1. AuHf2 in I4/mmm: DFT (PBE) G-modulus 59 GPa, modulus of elasticity in tension 154 GPa
2. B4 MgO, constrained to the ZnO lattice: PBEsol+U min. optical phonon freq. at Γ (imag. as negative) 163.7 1/cm
3. rocksalt BaSe in Fm-3m, at 4 GPa: HSE06@PBE computed direct gap Eg,dir 2.719 eV; vs experiment: BaSe (NaCl type, Fm-3m) at ambient pressure: smallest direct gap = 3.66 eV (single crystal, 2 K, direct gap at X point)
4. CdTe with As impurities at 10^18 cm⁻³, grown at 900 °C under conditions corresponding to 0.25 on a scale from anion-poor (0) to anion-rich (1): r2SCAN log₁₀(p/cm⁻³) 17.90, log10 of the compensating charge density in cm⁻³ 14.98, chemical potential excess over saturation -0.861 eV
5. MoLiAsO6 in R3: DFT (r2SCAN) density 4.99 g/cc, E_compound − E_competing phases 126 meV per atom, cohesive energy of the solid 4.74 eV per atom; vs experiment: MoLiAsO6 (Pna21): density = 4.43 g/cm³ (X-ray density)
6. Hg2As3I in C2/c: r2SCAN+rVV10 ε(0) 20.9
7. NO2 in Cmc21: r2SCAN+D4 volume 13.2 Å³ per atom; vs experiment: NO2 (P21/c): volume = 13.54 Å³/atom (228 K, diffraction)
8. AlRuTi2 in P4/mmm: DFT (r2SCAN) elastic modulus C13 141.0 GPa, elastic modulus C33 192.6 GPa, elastic modulus C44 83.89 GPa, polycrystalline Poisson's ratio ν (Hill average) 0.334, longitudinal sound velocity vl (polycrystalline) 6.304 km/s, transverse elastic wave velocity in the polycrystal 3.144 km/s